Calculated properties

We ran HSE06 hybrid DFT on In2GaAlAs3P in Cm (+2% biaxial strain in the (001) plane, other dimensions held) and found that its computed band gap Eg is 1.05 eV.

When Au1 Ni2 in #227 is calculated with HSE06 hybrid DFT, the computed band gap Eg is 0.00 eV.

We ran HSE06 hybrid DFT on a random mixed crystal of Al0.75V1.25O3 in #15 and found that its computed band gap Eg is 2.47 eV.

When YMg2Pt2 in Cmc21 is calculated with r2SCAN meta-GGA, the computed band gap Eg is 0.00 eV.

When hexagonal MnNiGe in P63/mmc is calculated with r2SCAN meta-GGA, the computed band gap Eg is 0.00 eV.

We ran r2SCAN meta-GGA on Ga2 Ti1 V2 in #127 and found that its computed band gap Eg is 0.00 eV.

When Co1 Fe1 Mn4 in #11 (fixed FeCoNi4 cell) is calculated with r2SCAN meta-GGA (remark: doubtful), the computed band gap Eg is 0.00 eV.

We ran HSE06 hybrid DFT on Cs2 Hf2 O5 in #12 and found that its computed band gap Eg is 5.41 eV.

When monoclinic wolframite ScNbO4 is calculated with evGW0, the computed band gap Eg is 5.79 eV. Experiment gives it a band gap of 4.8 eV (monoclinic wolframite-type, powder, UV-vis diffuse reflectance).

We ran HSE06 hybrid DFT on Bi1 K2 Pm1 Se4 in #10 (remark: 4f levels left out) and found that its computed band gap Eg is 2.50 eV.

We ran AM05 on Bi1 Hg1 O1 Se1 in #5 (fixed HgBiOS cell) and found that its computed band gap Eg is 0.86 eV.

When Cr1 Cu5 in #65 is calculated with DFT (PBEsol), the computed band gap Eg is 0.00 eV.